Simulation summary

When tetragonal Ta2RuSi2 [P4/mbm] is calculated with r²SCAN, the unit-cell edge length a is 6.062 Å, the c-axis length is 4.074 Å, the volumetric mass density is 11.52 g/cm³ and the average nearest-neighbor distance ⟨dNN⟩ is 2.478 Å.
We ran BEEF-vdW on orthorhombic CrAs [Pnma] and found that its unit-cell edge length a is 5.683 Å, its lattice constant b is 3.690 Å and its c-axis length is 6.244 Å. Experiment gives CrAs (Pnma) a = 5.741, b = 3.486, c = 6.222 Å (diffraction, on the paper's own axes).